Calculated properties

WAg2Ni (P4/mmm) by DFT-LDA -> calculated band gap 0.00 eV
orthorhombic perovskite LaGaO3 by an optimally tuned hybrid with spin-orbit coupling -> calculated band gap 6.00 eV [measured: band gap 4.4 eV (orthorhombic perovskite)]
AsSe2 (P2_1) by DD-r2SCANH -> calculated band gap 1.31 eV
RuIr3 (Cmmm) by HSE06 hybrid DFT -> calculated band gap 0.00 eV
La5TaN6 (C2/m) by HSE06 hybrid DFT -> calculated band gap 0.00 eV
CaAu6Si2 (R-3m) by r2SCAN meta-GGA -> calculated band gap 0.00 eV
Mg2Pd3Pt (Cmmm) by r2SCAN meta-GGA -> calculated band gap 0.00 eV
kappa-Al2O3 by HSE06 hybrid DFT -> calculated band gap 7.04 eV [measured: Al2O3 (α, R-3c): band gap 8.7 eV (single crystal)]
MgPdTe2 (P4/mmm), ISPIN = 1 by r2SCAN meta-GGA -> calculated band gap 0.00 eV
ordered In0.5Al0.5Sb (P-4m2), biaxially strained by +1.6% in the (001) plane by DFT (PBEsol) -> calculated band gap 0.34 eV
Y3GeSe2 (Immm) by r2SCAN+rVV10 -> calculated band gap 0.00 eV
zircon LuVO4 by HSEsol -> calculated band gap 4.58 eV [measured: band gap 3.76 eV (optical absorption)]
Bi2FeCrO6 (R3) by HSE06 hybrid DFT -> calculated band gap 2.78 eV [measured: Bi2FeCrO6 (phase not stated): band gap 1.5 eV (solar cell absorber, gap depends on Fe/Cr ordering)]
Zn3V2O8 (P21/c) by HSE06 hybrid DFT -> calculated band gap 4.73 eV [measured: Zn3V2O8 (Cmce): band gap 2.96 eV (powder, UV-vis absorption edge with integrating sphere)]
Zr4AlSi (I422) by r2SCAN meta-GGA -> calculated band gap 0.00 eV
Ti3HgC2 (P63/mmc) by r2SCAN meta-GGA -> calculated band gap 0.00 eV
ordered GeTe0.8Se0.2 (I4/mmm) by HSE06 hybrid DFT -> calculated band gap 0.34 eV
Hg8Cd3RuTe12 (P1) by r2SCAN+rVV10 -> calculated band gap 0.00 eV
Sr2LaSbO6 (C2/m) by MS2 -> calculated band gap 4.25 eV
fluorite CdF2 (Fm-3m) by r2SCAN-L -> calculated band gap 3.33 eV [measured: band gap 8.0 eV (approximate)]
NdBrF2 (R-3m) by HSE06 hybrid DFT (remark: 4f levels left out) -> calculated band gap 6.24 eV
V2Al3 (C2/m), +2% strain along the [001] axis, no transverse cell relaxation by HSE06 hybrid DFT -> calculated band gap 0.00 eV
Ra2H2Po (I4/mmm) by r2SCAN+rVV10 -> calculated band gap 1.88 eV
Au3Ge2(100) surface (P-1), 9.8 Å thick layer by HSE06 hybrid DFT -> calculated band gap 0.00 eV